- NpB6 (CaB6 type, Pm-3m, 7 atoms per cell): volume of the conventional unit cell (measured) 69.57 Å³, or 9.94 Å³ per atom
- K2Si4O9 (P63/m, 30 atoms per cell, diffraction): volume of the conventional unit cell (measured) 360.1 Å³, or 12.00 Å³ per atom
- BeNi (CsCl type, Pm-3m, Z = 1, 298 K): volume of the conventional unit cell (measured) 17.98 Å³, or 8.99 Å³ per atom
- Lu2Ge2O7 (P43212, 44 atoms per cell): volume of the conventional unit cell (measured) 551.2 Å³, or 12.53 Å³ per atom
- Bi2Se2Te (tetradymite-type, R-3m, hexagonal axes, Z = 3): volume of the conventional unit cell (measured) 441.5 Å³, or 29.43 Å³ per atom
- LiAlGe (cubic, F-43m, Z = 4, X-ray diffraction): volume of the conventional unit cell (measured) 213.8 Å³, or 17.82 Å³ per atom
- Zr2SC (MAX phase, P63/mmc, 8 atoms per cell): volume of the conventional unit cell (measured) 121.4 Å³, or 15.18 Å³ per atom
- C (graphite (A9), P63/mmc, 4 atoms per cell): volume of the conventional unit cell (measured) 35.38 Å³, or 8.84 Å³ per atom
- Tl2CuF4 (K2NiF4 type, I4/mmm, 14 atoms per cell): volume of the conventional unit cell (measured) 240.8 Å³, or 17.20 Å³ per atom
- OsSe2 (Pa-3, 12 atoms per cell, diffraction): volume of the conventional unit cell (measured) 210.2 Å³, or 17.52 Å³ per atom
- SbP2N3SCl10 (Pnma, 68 atoms per cell, diffraction): volume of the conventional unit cell (measured) 1784 Å³, or 26.23 Å³ per atom
- FeH13C5Br4NF (Cmc21, 200 atoms per cell, 290 K, diffraction): volume of the conventional unit cell (measured) 2633 Å³, or 13.17 Å³ per atom
- Dy2O2Bi (ThCr2Si2 type, I4/mmm, 10 atoms per cell, excess O incorporated, nominal Dy2O2Bi1.2 + 0.5 CaO, powder XRD Rietveld): volume of the conventional unit cell (measured) 200.3 Å³, or 20.03 Å³ per atom
- YCu4Al8 (CeMn4Al8 type, I4/mmm, Z = 2): volume of the conventional unit cell (measured) 392.4 Å³, or 15.09 Å³ per atom
- YbRu2Ge2 (I4/mmm, 10 atoms per cell, single crystal, X-ray powder diffraction): volume of the conventional unit cell (measured) 173 Å³, or 17.30 Å³ per atom
- Ti3Hg (δ, AuCu3 (L1_2) type, Pm-3m, 4 atoms per cell): volume of the conventional unit cell (measured) 72.27 Å³, or 18.07 Å³ per atom
- C5H3F2NO (P-1, Z = 2, 294 K, diffraction): volume of the conventional unit cell (measured) 259.3 Å³, or 10.81 Å³ per atom
- LiNbO3 (R3c, hexagonal axes, 30 atoms per cell, single crystal, congruent composition): volume of the conventional unit cell (measured) 318.2 Å³, or 10.61 Å³ per atom
- PbBi4Te7 (hexagonal layered, alternating Bi2Te3 and PbBi2Te4 blocks, P-3m1, 12 atoms per cell, 300 K, powder XRD): volume of the conventional unit cell (measured) 415.2 Å³, or 34.60 Å³ per atom
- CsSnI3 (tetragonal perovskite, P4/mbm, Z = 2, 350 K): volume of the conventional unit cell (measured) 470.5 Å³, or 47.05 Å³ per atom
- EuAgP (P63/mmc, 6 atoms per cell): volume of the conventional unit cell (measured) 134.8 Å³, or 22.46 Å³ per atom
- BAs (zinc blende, F-43m, 8 atoms per cell, single crystal, 300 K, single-crystal XRD): volume of the conventional unit cell (measured) 109 Å³, or 13.62 Å³ per atom
- Cu2CdSiTe4 (stannite, I-42m, 16 atoms per cell, 300 K): volume of the conventional unit cell (measured) 440.9 Å³, or 27.56 Å³ per atom
- Mg(OH)2 (C6 type, P-3m1, Z = 1): volume of the conventional unit cell (measured) 40.64 Å³, or 8.13 Å³ per atom